DFT results

- rock-salt MnO [Fm-3m]: r²SCAN+U atomic volume 10.9 Å^3/atom [expt.: volume 10.96 Å³/atom (diffraction)]
- Sc-Mn-Ir compound Sc₂Mn₃Ir [C2/m, no. 12]: DFT-r2SCAN occupation n_3d per Sc atom 1.9, DOS-weighted average of E − E_F over occupied Sc 3d states -1.81 eV, occupation n_3d per Mn atom 5.7, DOS-weighted average of E − E_F over occupied Mn 3d states -2.90 eV, occupation n_5d per Ir atom 8.1, DOS-weighted average of E − E_F over occupied Ir 5d states -3.10 eV
- Ca-Pt-Ag-Zn compound Ca₂Pt₃AgZn₄ [P4̄m2, no. 115]: DFT-r2SCAN average volume of calcium atoms by Bader partitioning 13.8 Å³, average volume of platinum atoms by Bader partitioning 26.8 Å³, average volume of silver atoms by Bader partitioning 19.8 Å³, average volume of zinc atoms by Bader partitioning 14.7 Å³
- SrF2 [Pnma]: DFT-r2SCAN θ_D from elastic constants 343.3 K [expt.: SrF2 (cubic, Fm-3m): Debye temperature 378 K (single crystal)]